Simulation summary

Compound  Space group  Case  Theory  Remark  Theoretical bandgap energy [eV]  observed
Co1 Ge1 Li4 O6  C2, #5  -  HSE06  -  2.9  -
Ru1 Te6 V3  R3̄, #148  -  HSE06  not the ground state  0.0  -
Cd1 Mg1 Se2  Cm, #8  -  revM11  -  6.9  -
S2 Se4 Ti3  P3m1, #156  (0001) in-plane biaxial strain of -1%  LDA  -  0.0  -
AlB2-type ZrB₂  -  -  HSE06  -  0.0  -
Co1 Pu1 Rb1 S3  Cmcm, #63  -  HSE06  -  0.1  -
In2TeSe4  I4/m  -  GW (G₀W₀@r2SCAN)  -  2.2  -
Ag1 Cu1 F6  R3̄, #148  -  r²SCAN  -  1.0  -
As2 Ce1 Ni2  I4/mmm, #139  -  r²SCAN  -  0.0  -
Cl12 Re1 Te2  P1̄, #2  uniaxial strain ε = -2.4% along [001]  GW (G₀W₀@r2SCAN)  -  2.6  -
Bi1 S2 Tl1  C2/m, #12  -  HSE06 with spin-orbit coupling  -  1.3  Bi1 S2 Tl1 (R-3m): band gap = 0.4 eV
Au1 I4 Rb2  Pbam, #55  -  r²SCAN  -  0.2  -
Al6 Cu2 Nb3 Ti1  R3m, #160  -  HSE06  -  0.0  -
Sn1 Y1 Zn1  P6₃/mmc, #194  ε_biax = +1% in the (0001) plane, all other strains zero  HSE06  -  0.0  -
Ag1 Al1 S2  R3m, #160  -  HSE06  -  2.7  Ag1 Al1 S2 (I-42d): band gap = 3.13 eV (single crystal, room-temperature gap)
Al4 Ga1 N5(100) surface  I4̄, #82  3.5 Å slab  PBEsol+D3(BJ)  -  0.7  -
Bi1 F6 Mn1 Na1  P3̄1c, #163  -  HSE06  -  4.8  -
Cl3 Y1  R3̄c, #167  -  G0W0 with spin-orbit coupling  -  7.6  -
In2Ga2PSb3  P3m1  -  optB88-vdW  -  0.0  -
Ag1 Eu1 H6 Ir1  F4̄3m, #216  -  r²SCAN  -  0.1  -
RbK2ReO4  I-4  -1.6% biaxial strain in the (001) plane  HSE06  -  3.4  -
Au2 Pd1 Sn4  R3̄m, #166  using the PdCu₂Sn₄ cell parameters  GGA-PBEsol  -  0.0  -
Br2 Cl1 Cu1 K2  Cmcm, #63  -  HSE06  -  3.3  -
Li2 S1 Sn1 Te2  P3m1, #156  -  LDA  -  0.0  -
Ti5NiGa4  P4/mmm  (110) surface, 7.8 Å film  HISS  -  0.0  -
H4 Pd1 Pt1 Rb4  Cmmm, #65  using the Cs₄PdPtH₄ cell parameters  HSE06  -  1.8  -
FrCsTiCl6  F-43m  -  DD-r2SCANH  -  5.4  -
Ag4 As1 Ba2 Ca2 P3  Cm, #8  -  HISS+SOC  -  0.7  -
La2MnIr4P3  P-4m2  -  HSE06  -  0.0  -
Ag7 Hg1 Pd6  C2, #5  -  BEEF-vdW  -  0.0  -
Cr1 Mn2 Ni9  P4/mmm, #123  -  r²SCAN  -  0.0  -
K3 O4 V1  I4̄2m, #121  (001) in-plane biaxial strain of -1%  LDA  -  3.5  -